Computed values

## AgIn$_{4}$Sn (space group Fddd)
r2SCAN results
unscreened free-carrier plasma energy ħω_p: 7.27 eV
lowest of the three principal unscreened plasma energies: 6.94 eV
lowest plasmon excitation energy: 11.22 eV
plasmonic quality factor −ε$_{1}$/ε$_{2}$ at 633 nm: 2.0
percentage of solar radiation absorbed by an opaque slab: 13 %
daylight transmission at 10 nm thickness: 15 %

## Sr3CaI8 (space group R-3m)
r2SCAN+rVV10 results
electron density-of-states effective mass: 0.65 m₀
effective density of states in the conduction band at 300 K: 1.3e+19 cm^-3
energy of the next conduction band above the lowest one: 0.08 eV
effective mass (holes): 0.95 m₀
hole DOS mass m$_{dh}$: 1.1 m₀
hole effective density of states (Nv) at 300 K: 2.9e+19 cm^-3

## Y$_{6}$CN$_{2}$O$_{3}$ (space group C2/m)
SevenNet-0 (machine-learned potential) results
shear sound speed (polycrystalline): 3.509 km/s
Debye temperature derived from elastic moduli: 475.9 K

## ilmenite-type ZnSnO$_{3}$
r2SCANh results
computed minimum vertical gap between the valence and conduction bands: 3.28 eV
ρ: 6.82 g cm⁻³
E$_{hull}$ (compound itself excluded from the hull): 56 meV atom⁻¹
observed: optical gap 3.7 eV (at an unstated temperature, by optical absorption)

## BiZrSi$_{2}$O$_{8}$ (space group I$\bar{4}$m2)
r2SCAN results
N_6s(E$_{F}$) of Bi in states/(eV·Bi atom): 0.72
N_6p(E$_{F}$) of Bi in states/(eV·Bi atom): 0.014
N_4d(E$_{F}$) of Zr in states/(eV·Zr atom): 0.012
N_3p(E$_{F}$) of Si in states/(eV·Si atom): 0.015
N_2p(E$_{F}$) of O in states/(eV·O atom): 0.20

## β-Be$_{3}$N$_{2}$
PBEsol results
lowest optical phonon frequency at Γ (imaginary shown as negative): 239.8 cm⁻¹
κ$_{L}$ along the c axis at 300 K: 20.57 W m⁻¹ K⁻¹

## Nb$_{3}$Mo$_{3}$Al$_{2}$ (space group R32)
r2SCAN results
remark: doubtful
room-temperature resistivity: 120 μΩ cm

## AlLa₂S₆Sc (space group P2₁/c), absolute temperature 300 K
r2SCAN results
median phonon MFP for thermal transport: 27 nm
v$_{median}$ of heat-carrying phonons: 2.6 km/s
median phonon lifetime (heat-carrying modes): 9.8 ps

## BaYAgTe$_{3}$ (space group Cmcm), for T = 300 K
r2SCAN+rVV10 results
median phonon MFP for thermal transport: 22 nm
v$_{median}$ of heat-carrying phonons: 1.7 km/s
median phonon lifetime (heat-carrying modes): 13 ps

## I-42d AgGaSe2(101) on I-42d AgAlSe2(101)
r2SCAN+rVV10 results
interfacial work of separation: 1.08 J/m2
shortest interatomic distance across the interface: 2.39 Å
potential step due to the interface dipole: -0.311 eV

## Ba4LaZr3O12 (space group Im-3m)
r2SCAN results
average QTAIM charge of Ba: 1.59 e
average QTAIM charge of La: 2.08 e
average QTAIM charge of Zr: 2.63 e
average QTAIM charge of O: -1.36 e

## Sr$_{3}$Cu$_{4}$Ga$_{2}$ (space group C2/m)
r2SCAN results
elastic stiffness C11: 81.0 GPa
elastic stiffness C12: 21.0 GPa
elastic stiffness C13: 30.3 GPa
elastic stiffness C22: 120 GPa
elastic stiffness C23: 37.7 GPa
elastic stiffness C33: 76.6 GPa

## Sr$_{2}$ZnInN (space group P2$_{1}$/m)
r2SCAN+rVV10 results
Re(ε) at 633 nm: 1.8
imaginary part of the dielectric constant at a wavelength of 633 nm: 8.5

## HoCuPb (space group P63mc)
r2SCAN results
average Bader volume per Ho atom: 17.4 Å^3
average Bader volume per Cu atom: 18.1 Å^3
average Bader volume per Pb atom: 30.4 Å^3

## Ca$_{2}$AlWO$_{6}$ (space group P2$_{1}$/c)
r2SCAN+U results
RMS atomic displacement (W, a axis, 298 K): 0.050 Å
root-mean-square displacement of tungsten atoms along b at 298 K: 0.051 Å
rms vibrational amplitude of tungsten in the c direction at 298 K: 0.050 Å
RMS atomic displacement (O, a axis, 298 K): 0.074 Å
root-mean-square displacement of oxygen atoms along b at 298 K: 0.078 Å
rms vibrational amplitude of oxygen in the c direction at 298 K: 0.075 Å

## Ca$_{5}$P$_{2}$ (space group C2/c)
r2SCAN+rVV10 results
V/N: 28 Å³/atom

## a-SiO$_{2}$ on a Si substrate
r2SCAN with hybrid band edges, after melting in r2SCAN results
remark: this method failed its lab check
CBO (insulator relative to the semiconductor): 3.492 eV
VBO (hole barrier): 5.221 eV
observed: the interface of Si with SiO2 (amorphous): conduction band offset 3.25 eV (in size, film, (100) face); the interface of SiO2 with Si: valence band offset 4.9 eV (in size, no intralayer, synchrotron photoemission)

## F-43m ZnTe(100) on I-42d MgGeAs2(001)
r2SCAN+rVV10 results
remark: not checked against measurements
VBO (film − the substrate): 0.43 eV
CBO (film − the substrate): 0.80 eV

## I-42d AgInS2(110) on I-42d ZnSnAs2(110)
r2SCAN+rVV10 results
interfacial work of separation: 1.34 J/m2
shortest interatomic distance across the interface: 2.40 Å
interface dipole barrier: 0.32 eV

## Zn4SSe2Te (space group Pmm2)
r2SCAN+D3(BJ)-ATM results
effective mass of electrons: 0.14 m₀

## NbVW$_{2}$ (space group F$\bar{4}$3m)
r2SCAN results
shear modulus μ: 68.7 GPa
Young's modulus: 189 GPa
lateral contraction ratio ν: 0.37
ρ: 13.5 g cm⁻³
bulk modulus (K): 248 GPa
universal anisotropy index (5G_V/G$_{R}$ + K$_{V}$/K$_{R}$ − 6): 0.61

## Rb2TlCo2F7 (space group Imm2)
r2SCAN+U results
magnitude of the Co spin magnetic moment with spin-orbit coupling: 2.63 Bohr magnetons

## Sc$_{4}$ZrCu (space group P4/mmm)
HSE06 results
density of electronic states g(E) within roughly 0.2 eV on either side of the Fermi level: 0.756 states/eV per atom

## WNi$_{3}$ (space group Pmmn)
r2SCAN results
imaginary dielectric function ε$_{2}$ (interband only) at 0.5 eV: 26
imaginary dielectric function ε$_{2}$ (interband only) at 0.75 eV: 26
imaginary dielectric function ε$_{2}$ (interband only) at 1 eV: 36
imaginary dielectric function ε$_{2}$ (interband only) at 1.25 eV: 35
imaginary dielectric function ε$_{2}$ (interband only) at 1.5 eV: 39
imaginary dielectric function ε$_{2}$ (interband only) at 2 eV: 38

## Mg$_{4}$FeRh$_{5}$ (space group P4/mmm)
r2SCAN results
NN Fe–Rh separation: 2.59 Å
NN Mg–Rh separation: 2.66 Å

## Pd$_{2}$AuSn$_{4}$ (space group C2/m)
r2SCAN results
unscreened free-carrier plasma energy ħω_p: 6.07 eV
lowest of the three principal unscreened plasma energies: 4.68 eV
lowest plasmon excitation energy: 13.53 eV
plasmonic quality factor −ε$_{1}$/ε$_{2}$ at 633 nm: 0.53
percentage of solar radiation absorbed by an opaque slab: 29 %
daylight transmission at 10 nm thickness: 19 %

## In$_{3}$GaO$_{6}$ (space group Ia$\bar{3}$), hole transport
HSE06 + SOC results
thermopower S with 1e+18 carriers/cm³ at 900 K: 866 μV/K
thermopower S with 1e+19 carriers/cm³ at 900 K: 668 μV/K
thermopower S with 1e+20 carriers/cm³ at 900 K: 470 μV/K
thermopower S with 1e+21 carriers/cm³ at 900 K: 271 μV/K

## BaAsF (space group Cmcm), holes
r2SCAN + SOC results
remark: The undoped crystal's own electrons and holes change the coefficient by 10 μV/K or more up to 10²⁰ per cm³ at 300 K, up to 10²¹ at 600 K and up to 10²¹ at 900 K, and the second set's often at heavier doping and lower temperature too. Those values, of which some even have their sign reversed, hang on the overlap, and on giving electrons and holes the same relaxation time. r2SCAN can close a real gap. HSE06 gives these bands no gap
(PF/τ)_max (300 K): 0.67 ×10¹⁰ W/(m K² s)
(PF/τ)_max (600 K): 0.0024 ×10¹⁰ W/(m K² s)
(PF/τ)_max (900 K): 0.011 ×10¹⁰ W/(m K² s)

## Ca2MgIn (space group Fm-3m)
r2SCAN results
Re(ε) at 633 nm: -1.8
imaginary part of the dielectric constant at a wavelength of 633 nm: 23

## PtS (space group P4$_{2}$/mmc), under biaxial strain of -1.6% in the (110) plane
GFN1-xTB (tight binding) results
remark: doubtful: it relaxed to a cell whose proportions differ from the given one's by over 8%
lowest optical phonon frequency at Γ (imaginary shown as negative): 76.00 cm⁻¹

## L12 Pt$_{3}$Ni (space group Pm$\bar{3}$m)
MEAM (force field) results
lowest optical phonon frequency at Γ (imaginary shown as negative): 125.8 cm⁻¹

## Ta$_{3}$Cr$_{5}$ (space group Cmmm), +3% [010] uniaxial strain
PET-OMAD-S (machine-learned potential) results
energy difference ΔE with respect to the unstrained lattice: 5.932 meV atom⁻¹
σ (uniaxial, tension positive): 4.761 GPa